First-principles data

Formula & Symmetry & System & Theory & Remark & Result & measured \\
\hline
Si3N4 glass & - & H interstitial (H_i), avg. over sites & HSE06 & this method missed its lab check in oxides; a learned potential made the glass; only 3 of 12 sites gave a value & vertical charge transition level above the VBM, charge 0 to -1 3.12 eV; E_C − E_t, vertical transition 0 → -1 1.11 eV & - \\
Mg2OS(010) & Pmmn & Mg2OS-terminated, with Mg2OS beneath, from the bulk band edges & HSE06 & - & E_vac − E_VBM 5.26 eV & - \\
RbLaSnBr6 & P312 & -1% biaxial strain in the (11-20) plane & PBEsol & - & lowest optical phonon frequency at Γ (imaginary shown as negative) 12.45 1/cm; mean high-frequency relative permittivity 3.467; n_∞ (orientational average) 1.862 & - \\
Li3Zn2SbO6 & C2/m & N at the O position (NO), crystallographic position 8j, x/a = 0.23, y/b = 0.34, z/c = 0.74 & HSE06 & - & donor level (0/1+) above E_v 0.92 eV; donor level (0/1+) below E_c 3.63 eV; acceptor level (1-/0) above E_v 1.77 eV; acceptor level (1-/0) below E_c 2.77 eV & - \\
Ho2Ni12As7 & P-6 & - & r2SCAN & - & ρλ product along the least favorable axis 51.2 ×10⁻¹⁶ Ω m² & - \\
Fe2Pt3Al & Cmmm & - & r2SCAN & - & total DOS at the Fermi energy calculated with SOC 0.43 per eV per atom; spin-orbit-corrected cohesive energy E_coh 5.27 eV/atom & - \\
Al5P2As3 & R3m & - & r²SCAN+rVV10 & - & ΔH_f -0.65 eV/atom & - \\
Ho5Pt2Te2 & Cmcm & - & HSE06 & - & ρ_calc 9.54 g/cm3; energy above the lowest-energy combination of other phases 125 meV per atom & - \\
Hf2Mn7 & C2 & - & r2SCAN & - & net spin moment 0.00 μ_B/atom & - \\
Sr2AlGeP & P21/m & temperature: 300 K & r²SCAN+rVV10 & - & median heat-carrier speed in the least thermally conductive direction 1.4 km/s; median relaxation time of heat-carrying phonons along the lowest-κ direction 15 ps & - \\
NbS & P-6m2 & - & optB88-vdW & - & calculated electronic band gap 0.00 eV & - \\
HfZrB4 & Immm & - & r2SCAN & - & hafnium electric field gradient (V_zz) 10.8 ×10²¹ V/m²; asymmetry parameter of the electric field gradient at Hf 0.08; magnitude of C_Q(Hf) 877 MHz; highest NQR transition frequency for Hf 188 MHz; zirconium electric field gradient (V_zz) 4.15 ×10²¹ V/m²; asymmetry parameter of the electric field gradient at Zr 0.10 & - \\
CsTbCdSe3 & Cmcm & - & BLYP & - & lattice constant a 4.410 Å; b 16.836 Å; length of lattice vector c 11.512 Å & a = 4.261, b = 15.832, c = 11.11 Å (153 K, diffraction, on the paper's own axes) \\
2H-NbTe2 & P63/mmc & - & r²SCAN-L & doubtful: it includes the strain energy of another functional's geometry & ΔH_f -0.50 eV/atom & - \\
NaCaRhH6 & F-43m & - & HSE06 & - & calculated E_g^dir 4.75 eV; calculated band-gap energy (incl. SOC) 4.14 eV & - \\
cubic TaN (100)/cubic SrO (100) & - & - & r²SCAN+rVV10 & this method failed a lab check: work of separation & work of separation per unit area 1.53 J/m2 & - \\
CsKSb2O4 & C2 & - & r2SCAN & - & effective hole mass along a direction tilted 6° from the c axis 1.3 m_e; hole effective mass at 6° from the normal to the bc plane 14 m_e; hole mass along the b-axis 14 m_e & - \\
(NH4)2TiF6 & P-3m1 & - & r²SCAN+rVV10 shifted to the HSE06 gap & - & RI (long-wavelength limit) 1.54; electronic part of the relative permittivity (ε_el) 2.37; RI at 589 nm 1.55; optical birefringence (λ → ∞) 0.002; birefringence at 589 nm 0.002; V_d 59 & - \\
CaCuAg & Imma & - & HSE06 & - & mean density of states in a window of roughly ±0.2 eV centred on E_F 0.440 states/eV per atom & - \\
ilmenite-type MnTiO3 & - & - & r²SCAN+U & - & electron effective mass for density of states calculations 14 m_e; N_C (300 K) 1.4e+21 per cm³; energy separation to the next conduction band of the same spin 0.03 eV; m_h 6.3 m_e; m_h* (DOS) 16 m_e; effective density of states in the valence band at 300 K 1.6e+21 per cm³ & - \\
AlP0.625Sb0.375/GaAs heterojunction, (001) orientation, at the in-plane lattice constant of GaAs & - & - & HSE06 + SOC & - & ΔE_c (GaAs relative to AlP0.625Sb0.375) 0.0447 eV; ΔE_v (AlP0.625Sb0.375 relative to GaAs) -0.0383 eV; calculated bandgap of AlP0.625Sb0.375 1.30 eV; calculated bandgap of GaAs 1.30 eV & - \\
MgBe2P2 & P-3m1 & n-type conduction & HSE06 + SOC & - & S at carrier concentration 1e+18 cm⁻³ and T = 900 K -547 uV/K; S at carrier concentration 1e+19 cm⁻³ and T = 900 K -351 uV/K; S at carrier concentration 1e+20 cm⁻³ and T = 900 K -167 uV/K & - \\
Sr2In & Pnma & spin-orbit: if heavy & linear response in r²SCAN & - & electron-phonon coupling strength 0.40 & - \\
CrFe14Si & Cmmm & - & r2SCAN & - & V/N 11.7 A^3/atom & - \\
Nb2Rh3Pt & Cmmm & - & r2SCAN & - & imaginary part of the interband dielectric function at 0.5 eV 61; imaginary part of the interband dielectric function at 0.75 eV 49; imaginary part of the interband dielectric function at 1 eV 47; imaginary part of the interband dielectric function at 1.25 eV 38; imaginary part of the interband dielectric function at 1.5 eV 42; imaginary part of the interband dielectric function at 2 eV 39 & - \\
Sr2Co2GaGe & P4mm & - & r2SCAN & doubtful: it relaxed to a cell whose proportions differ from the given one's by over 8% & lowest optical phonon frequency at Γ (imaginary shown as negative) 81.20 1/cm & - \\
Er3CuSnS7 & P63 & F on S's site, site 6c at 0.12 0.26 0.59 & r²SCAN with HSE06 band edges & - & number of singly occupied orbitals in the +1 charge state 0.00; number of singly occupied orbitals in the 0 charge state 1; number of singly occupied orbitals in the -1 charge state 0.00 & - \\
CaSiN2 & Cmce & - & r2SCAN & - & ΔH_f -1.38 eV/atom & - \\
FeHf2N4 & P63/mmc & spin-restricted & r2SCAN & - & ΔH_f -1.04 eV/atom & - \\
MgCdSe2 & P-4m2 & vanadium at the Mg position & r²SCAN+rVV10 with HSE06 band edges & - & number of singly occupied orbitals in the +1 charge state 2; number of singly occupied orbitals in the 0 charge state 3 & - \\
BaCuSO & Pmmm & uniaxial strain ∥ [001]: +1.5% & r2SCAN & - & mean density of states in a window of roughly ±0.2 eV centred on E_F 0.388 states/eV per atom; ⟨v_F⟩ 4.478 10⁵ m/s & - \\
Ba7PbAs16S32 & P1 & - & HSEsol & - & V/N 26.1 A^3/atom & - \\